Crystal  Space group  lab value  Method  Debye temperature T$_{D}$ [K]
A15 V$_{3}$Ga  -  Debye temperature = 310 K (A15, calorimetric)  HSE  475
rock-salt PbTe  Fm-3m  Debye temperature = 176.9 K (from elastic constants, ultrasonic pulse echo)  r²SCANh  186